DFT results

r2SCAN+rVV10 with HSE06 band edges run on Bi3Mg3La [R-3, no. 148], La-on-Mg antisite defect finished: emission width at 300 K (hole capture at charge 0) = 0.21 eV
r2SCAN+U run on VCrF5 [C2/c, no. 15] finished: shear modulus = 25.8 GPa, Young's modulus = 70.3 GPa, Poisson ratio = 0.36, density = 3.60 g/cm³, hydrostatic bulk modulus = 83.5 GPa, universal anisotropy index = 25
r2SCAN run on anti-Ruddlesden-Popper Sr4Sb2O finished: density = 4.72 g/cm³, energy above competing phases = -72 meV/atom, cohesive energy = 3.98 eV/atom
HLE17 run on δ-Al3FeSi2 [Pbcn, no. 60], Bi-for-Si substitution, 1/8 substitution finished: density of states within about 0.4 eV of the Fermi level = 0.233 states/eV per atom
r2SCAN run on CuSi2P3 [Cc, no. 9] finished: energy above hull = 0.0 meV/atom, cohesive energy = 4.17 eV/atom, density = 3.30 g/cm³
r2SCAN+rVV10 with HSE06 band edges run on C20H4F10O6 [P2_1/c, no. 14], C vacancy, 4e Wyckoff site, (x, y, z) = (0.33, 0.7, 0.42) finished: zero phonon line (hole capture at charge -1) = 3.50 eV, relaxation energy (hole capture at charge -1) = 1.82 eV, mean phonon energy (hole capture at charge -1) = 65 meV, classical barrier to nonradiative capture (hole capture at charge -1) = 0.39 eV, emission peak if radiative (hole capture at charge -1) = 1.68 eV, emission width at 300 K (hole capture at charge -1) = 0.88 eV
r2SCAN run on AgInAl3 [I4mm] finished: volume = 19.6 Å³ per atom
r2SCAN run on RuTi [Pnma, no. 62] finished: volume = 14.9 Å³ per atom [experimental value: RuTi (Pm-3m): volume 14.42 Å³/atom (diffraction)]
r2SCAN+rVV10 run on C3H9AlO9 [R-3, no. 148] (remark: without LO-TO splitting) finished: top optical phonon = 3212 cm⁻¹
MACE-MPA-0 (machine-learned potential) run on Ba2AuO3 [Immm] finished: energy of formation = -1.94 eV per atom
r2SCAN run on Rh3Te2 [Cmcm, no. 63] finished: rms displacement along one axis at 298 K (Rh) = 0.085 Å, rms displacement along one axis at 298 K (Te) = 0.075 Å
r2SCAN+rVV10 run on NbTl2OCl5 [I4mm, no. 107] finished: electron mass (in the ab plane) = 1.1 m_e, electron mass (along c) = 7.4 m_e
r2SCAN+U run on CuRuO3 [Im-3] finished: quadrupole coupling size (O) = 4.96 MHz, highest NQR line (O) = 1.43 MHz
r2SCAN+rVV10 and r2SCAN run on In2Ag2Se3S [C2, no. 5] finished: electron Frohlich coupling = 0.295, electron polaron binding = 6.9 meV, electron polaron mass = 0.10 m_e, hole Frohlich coupling = 0.588, hole polaron binding = 14 meV, mean longitudinal polar phonon = 23 meV
r2SCAN run on NbK2Si6O15 [P-1, no. 2] finished: Curie Weiss temperature = -0.62 K
r2SCAN+rVV10 run on La2GeAt2 [R-3m] finished: field gradient Vzz (La) = -0.25 ×10²¹ V/m², field gradient's asymmetry (La) = 0.00, quadrupole coupling size (La) = 1.23 MHz, highest NQR line (La) = 0.263 MHz, field gradient Vzz (Ge) = 0.46 ×10²¹ V/m², field gradient's asymmetry (Ge) = 0.00
a learned potential run on melt-quenched amorphous germanium-silicon-selenium (36 at.% Ge, 8 at.% Si and 56 at.% Se) finished: density = 4.290 g/cm³, number density = 35.580 atoms/nm³, mean coordination = 2.885
r2SCAN run on indium oxyhydroxide (InO(OH)) [Pmn2_1, no. 31], temp. 300 K finished: median free path (heat carriers) = 56 nm, median speed (heat carriers) = 3.0 km/s, median lifetime (heat carriers) = 18 ps
HSE06 run on 6H-SiC [P63mc], interstitial C finished: zero phonon line (electron capture at charge +2) = 1.82 eV, relaxation energy (electron capture at charge +2) = 0.53 eV, mean phonon energy (electron capture at charge +2) = 106 meV, lower bound on the Huang Rhys factor (electron capture at charge +2) = 5.1, classical barrier to nonradiative capture (electron capture at charge +2) = 0.77 eV, emission peak if radiative (electron capture at charge +2) = 1.28 eV
r2SCAN run on Ni4CaP2 [R-3m, no. 166] finished: mean Bader basin volume (Ca) = 13.2 Å³, mean Bader basin volume (Ni) = 11.7 Å³, mean Bader basin volume (P) = 17.6 Å³
r2SCAN+D3(BJ) run on ZrHf3S5Se3 [P3m1, no. 156] finished: calculated band gap = 0.44 eV
r2SCAN+rVV10 run on NpRb2I2Cl4 [C2/m, no. 12] finished: hole mass (at 21° from the normal to the ab plane) = 1.5 m_e, hole mass (along b) = 5.7 m_e
SOGGA run on VZn2N3 [Cmc2_1, no. 36] finished: volume = 11.3 Å³ per atom
r2SCAN+rVV10 run on cation-ordered rock-salt Li3NbO4(100)/orthorhombic KAuO2(010) stack finished: work of separation = 0.30 J/m², shortest distance across = 2.76 Å, interface dipole = 0.56 eV